Simulation summary

Crystal, Space group, Functional, Computed VBM–CBM gap [eV], lab value
MgSbSe2Br, C2/m, r²SCAN0, 3.0, -
magnesium zinc oxide (MgZn2O3), "Immm, no. 71", r²SCAN, 2.4, "MgZn2O3 (alloy, P63mc): band gap = 3.99 eV (film, optical transmission)"
KCuU2V2O12, "P21/c, no. 14", r²SCANh, 2.4, -
Fe-Ni-Zn compound Fe3Ni12Zn, "Im-3m, no. 229", r²SCAN, 0.0, -